Reported measurements

By experiment, one obtains for FeSe (tetragonal, P4/nmm, Z = 2, polycrystal, X-ray powder diffraction) a unit cell volume of 78.69 Å³.
By experiment, one obtains for Ba2CaOsO6 (double perovskite, Fm-3m, 40 atoms per cell) a unit cell volume of 575.7 Å³.
Measurements on C8H10O3 (P-1, Z = 2, 293 K, diffraction) yield a unit cell volume of 403.9 Å³.
Measurements on C4H2ClS4 (C2/m, 88 atoms per cell, 293 K, diffraction) yield a unit cell volume of 1493 Å³.
By experiment, one obtains for Nb3Si (P42/n, 32 atoms per cell, diffraction) a unit cell volume of 542.4 Å³.
Measurements on UB2 (hexagonal, P6/mmm, Z = 1) yield a unit cell volume of 34.07 Å³.
Measurements on Cs2NaMoCl6 (Fm-3m, 40 atoms per cell, single crystal, single-crystal X-ray diffraction) yield a unit cell volume of 1129 Å³.
By experiment, one obtains for SnO (tetragonal, P4/nmm, 4 atoms per cell) a unit cell volume of 69.89 Å³.
Measurements on TaF5 (C2/m, Z = 8, diffraction) yield a unit cell volume of 682.9 Å³.
Measurements on C5H5FS (P-1, Z = 4, 296 K, diffraction) yield a unit cell volume of 519.3 Å³.
Measurements on Pr3TaO7 (Cmcm, 44 atoms per cell, 295 K, high-resolution neutron powder diffraction) yield a unit cell volume of 634 Å³.
Measurements on SrCd2Sb2 (P-3m1, 5 atoms per cell, diffraction) yield a unit cell volume of 150.2 Å³.